{"compound": "cubic La3RuSn", "space_group": "Pm-3m, cubic", "method": "SOGGA", "formation energy per atom [eV per atom]": -0.40}
{"compound": "orthorhombic CsHoZnTe3", "space_group": "Cmcm, orthorhombic", "system": "Li substituting for Zn", "method": "HSE06", "remark": "4f levels left out", "transition level ε(-1/0) measured from the VBM [eV]": 0.04, "transition level ε(-1/0) measured down from the CBM [eV]": 2.03}
{"compound": "orthorhombic ScMg2In", "space_group": "Cmcm, orthorhombic", "method": "r2SCAN", "Sc-3d N(E_F) per eV per Sc atom": 1.01, "In-5s N(E_F) per eV per In atom": 0.014, "In-5p N(E_F) per eV per In atom": 0.29}
{"compound": "monoclinic ZnPdF4", "space_group": "C2/c, monoclinic", "method": "r2SCAN", "Zn-site V_zz [×10²¹ V/m²]": -2.90, "(V_xx − V_yy)/V_zz at the Zn site": 0.44, "absolute value of the nuclear quadrupole coupling constant of zinc [MHz]": 8.56, "highest ν_NQR(Zn) [MHz]": 2.48}
{"compound": "orthorhombic Ti2Zn3Ga", "space_group": "Pmm2, orthorhombic", "method": "MACE-MPA-0 (machine-learned potential)", "lowest q = 0 optical phonon frequency ν_opt (minus sign if imaginary) [cm-1]": 91.20}
{"compound": "monoclinic Y3Sc7Ni4", "space_group": "C2/m, monoclinic", "method": "r2SCAN", "avg. Bader vol. (Y) [Å^3]": 18.9, "avg. Bader vol. (Sc) [Å^3]": 17.1, "avg. Bader vol. (Ni) [Å^3]": 31.3}
{"compound": "amorphous Si42.86N57.14 (at.%)", "system": "Au interstitial, mean of the individual site values", "method": "HSE06", "remark": "this method missed its lab check in oxides; a learned potential made the glass; only 1 of 6 sites gave a value", "+2 → +3 charge transition level above the valence band top, atoms fixed in the relaxed structure of charge state +2 [eV]": -0.79, "vertical charge transition level below the CBM, charge +2 to +3 [eV]": 5.27, "+1 → +2 charge transition level above the valence band top, atoms fixed in the relaxed structure of charge state +1 [eV]": -0.58, "vertical charge transition level below the CBM, charge +1 to +2 [eV]": 4.69, "+1 → 0 charge transition level above the valence band top, atoms fixed in the relaxed structure of charge state +1 [eV]": 3.18, "vertical charge transition level below the CBM, charge +1 to 0 [eV]": 0.96}
{"compound": "tetragonal Mg2MnO4", "space_group": "P4122, tetragonal", "method": "r²SCAN+U", "elastic shear modulus [GPa]": 79.9, "Young's modulus (Y) [GPa]": 207, "negative ratio of transverse to axial strain": 0.29, "theoretical density [g/cm³]": 3.88, "bulk modulus [GPa]": 166, "A_U": 0.69, "observed": "Mg2MnO4 (Fd-3m): density 3630 kg/m³"}
{"compound": "orthorhombic CsFe2Se3", "space_group": "Cmcm, orthorhombic", "system": "temp. 300 K", "method": "r²SCAN+rVV10", "grain-interior phonon thermal conductivity parallel to a at 100 nm grain size [W/mK]": 0.59, "intragranular κ_lat along the b axis (grain size 100 nm) [W/mK]": 0.40, "single-grain lattice thermal conductivity κ_l (c axis, 100 nm grain) [W/mK]": 2.4}
{"compound": "tetragonal Nb8Re", "space_group": "I4/mmm, tetragonal", "system": "(310)-oriented surface", "method": "r2SCAN", "γ_surf [J/m2]": 2.60}
{"compound": "Sc4Rh3Ag", "space_group": "P4/mmm", "method": "r2SCAN", "Sc 3d orbital occupancy per atom": 1.8, "centroid of the occupied Sc 3d PDOS (E_F = 0) [eV]": -2.46, "Rh 4d orbital occupancy per atom": 8.4, "centroid of the occupied Rh 4d PDOS (E_F = 0) [eV]": -2.92, "Ag 4d orbital occupancy per atom": 9.8, "centroid of the occupied Ag 4d PDOS (E_F = 0) [eV]": -5.40}
{"compound": "trigonal InAl2N3", "space_group": "P-3m1, trigonal", "system": "-0.8% [11-20] uniaxial strain", "method": "PET-OMat-S (machine-learned potential)", "strain energy per atom [meV/atom]": 0.602, "longitudinal stress in uniaxial tension (+) or compression (−) [GPa]": -2.460}
{"compound": "NiNb2O6", "space_group": "C2/c", "method": "r²SCAN+U", "atomic volume [Å^3/atom]": 14.7, "observed": "NiNb2O6 (Pbcn): volume 11.09 Å³/atom (diffraction)"}
{"compound": "tetragonal Cd4BeSe5", "space_group": "I-4, tetragonal", "system": "Cd vacancy, in the growth environment that most promotes this defect", "method": "r²SCAN+rVV10 with HSE06 band edges", "remark": "further charges may be stable", "defect formation energy of the +2 charge state for E_F at the valence band edge [eV]": 1.49, "defect formation energy of the 0 charge state for E_F at the valence band edge [eV]": 2.12, "defect formation energy of the -1 charge state for E_F at the valence band edge [eV]": 2.55, "defect formation energy of the -2 charge state for E_F at the valence band edge [eV]": 3.54}
{"compound": "trigonal Rb2NaIrBr6", "space_group": "P-3m1, trigonal", "system": "(10-10)-oriented surface, 19.1 Å slab", "method": "HSE06", "mean nearest-neighbour (NN) spacing [Å]": 2.744, "distance between the top and bottom atomic planes of the slab [Å]": 17.16, "minimum interatomic distance [Å]": 2.503}
{"compound": "cubic VNb6In", "space_group": "Pm-3, cubic", "method": "r2SCAN", "atomic volume [Å^3/atom]": 17.9}
{"compound": "orthorhombic SrBi2F11", "space_group": "Ibam, orthorhombic", "method": "r2SCAN", "CIE 1976 lightness": 25, "CIELAB a* (+ red, − green)": -2, "CIELAB b* (+ yellow, − blue)": -11, "colour coordinate C* (CIELAB)": 12}
{"compound": "monoclinic GdS2", "space_group": "P21/c, monoclinic", "system": "temp. 300 K", "method": "r2SCAN", "phonon frequency at 50% of cumulative κ_lat (grain size 100 nm) [cm-1]": 65, "phonon frequency at 90% of cumulative κ_lat (grain size 100 nm) [cm-1]": 155}
{"compound": "rhombohedral LiCdP", "space_group": "R-3m, rhombohedral", "method": "SCAN", "atomic volume [Å^3/atom]": 19.0}
{"compound": "monoclinic ZnC4N2H4I2", "space_group": "P21/m, monoclinic", "system": "hole carriers", "method": "r²SCAN+SOC", "thermoelectric power at 300 K and a carrier density of 1e+18 cm⁻³ [μV/K]": 696, "thermoelectric power at 300 K and a carrier density of 1e+19 cm⁻³ [μV/K]": 497, "thermoelectric power at 300 K and a carrier density of 1e+20 cm⁻³ [μV/K]": 300, "thermoelectric power at 300 K and a carrier density of 1e+21 cm⁻³ [μV/K]": 108}
{"compound": "In5PSb4", "space_group": "R3m", "method": "MACE-MPA-0 (machine-learned potential)", "lowest q = 0 optical phonon frequency ν_opt (minus sign if imaginary) [cm-1]": 25.57}
{"compound": "monoclinic Au2ZnGa8", "space_group": "C2/m, monoclinic", "method": "r2SCAN", "Ga 4p orbital occupancy per atom": 2.0, "centroid of the occupied Ga 4p PDOS (E_F = 0) [eV]": -3.99}
{"compound": "monoclinic Sr2P6O17", "space_group": "P21, monoclinic", "method": "HSE06", "computed direct band gap [eV]": 7.49, "computed band gap including spin-orbit coupling [eV]": 7.49}
{"compound": "cubic CsBC3BrF9", "space_group": "P213, cubic", "method": "r2SCAN", "ΔE_hull [meV/atom]": 368, "cohesive energy [eV per atom]": 4.37, "theoretical density [g/cm³]": 3.00}
{"compound": "monoclinic K3Co2F7", "space_group": "C2, monoclinic", "system": "(010)-oriented surface, K3Co2F7-terminated, with K3Co2F7 beneath, from the bulk band edges", "method": "r²SCAN+U", "surface EA [eV]": 1.27}
{"compound": "rhombohedral Mg5Se3Te2", "space_group": "R3m, rhombohedral", "method": "HSE06", "computed smallest direct gap [eV]": 2.543, "orientationally averaged effective hole mass (harmonic average) [m_0]": 0.538}
{"compound": "tetragonal Cu2InGaSe4", "space_group": "I-4, tetragonal", "system": "(102)-oriented surface, terminated by a half layer of Se, with Se beneath and, on the other side, terminated by a half layer of Se, with Cu2InGaSe2 beneath", "method": "r2SCAN", "average surface energy [J/m2]": 0.54, "average of the principal surface stresses (mean of both faces, tension positive) [N/m]": 0.6}
{"compound": "iridium(111) deposited on polar orthorhombic hafnia-structured zirconia(110)", "method": "r²SCAN+rVV10", "interface spacing [Å]": 2.08}
{"compound": "Zn8Ga6Al", "space_group": "R-3", "method": "r2SCAN", "absolute value of the nuclear quadrupole coupling constant of aluminum [MHz]": 4.81, "highest ν_NQR(Al) [MHz]": 1.44}
{"compound": "cubic Li4AgCu3F12", "space_group": "Im-3, cubic", "method": "HSE06", "computed spin-resolved band gap (one channel) [eV]": 4.96}
{"compound": "tetragonal TiNb2Pt", "space_group": "P42/mmc, tetragonal", "method": "r2SCAN", "absolute value of the nuclear quadrupole coupling constant of niobium [MHz]": 77.9, "highest ν_NQR(Nb) [MHz]": 13.0}
{"compound": "rhombohedral ZnMn4F10", "space_group": "R-3m, rhombohedral", "method": "r²SCAN+U", "Θ_CW [K]": -35}